DFT results

Q: What does PET-OMAD-S (machine-learned potential) give for PTa [I41md, no. 109] (pressurized to 8 GPa)?
A: The bulk modulus is 236 GPa.
Measurements on PTa (I41md) at ambient pressure find a bulk modulus of 225 GPa (synchrotron XRD in a diamond anvil cell).

Q: What does GGA-PBEsol give for BrO3Rb [R3m, no. 160]?
A: The bulk modulus is 19 GPa.

Q: What does PET-OMAD-S (machine-learned potential) give for C7Si [P-43m, no. 215]?
A: The bulk modulus is 336 GPa.

Q: What does DFT-LDA give for MgSnZn [F-43m, no. 216]?
A: The bulk modulus is 61 GPa.

Q: What does GGA-PBEsol give for CaGeLi2O4 [I-42m, no. 121]?
A: The bulk modulus is 89 GPa.

Task: estimate the GGA-PBE result for Fe3Sb2S4 [P21/c].
Answer: bulk modulus 112 GPa

Q: What does r²SCAN give for CoSi2Th [Cmcm, no. 63]?
A: The bulk modulus is 148 GPa.

Task: estimate the PBE+D3(BJ) result for AlBaGe [P-6m2, no. 187].
Answer: bulk modulus 46 GPa